Calculated properties

When Y4CuIn [P21/m] is calculated with r2SCAN, the absorption cross section per unit volume of a small sphere in water from 400 to 700 nm is 22 μm²/μm³ and the absorption cross section per unit volume of a small sphere in water from 700 to 1350 nm is 5.9 μm²/μm³.
We ran r2SCAN on GeB2ZrS3O3 [P1] and found that its E_f is -1.7 eV per atom.
When TlMo2O2Cl7 [P-1] is calculated with r2SCAN+U+rVV10, the magnitude of the Mo spin magnetic moment with spin-orbit coupling is 0.40 Bohr magnetons.
When AgCs2S4V [Fddd, no. 70] is calculated with r2SCAN, the a-axis lattice constant is 5.845 Å, the b-axis length is 14.144 Å and the lattice constant c is 24.481 Å. Experiment gives AgCs2S4V (Fddd) a = 5.846, b = 13.943, c = 24.241 Å (diffraction, on the paper's own axes).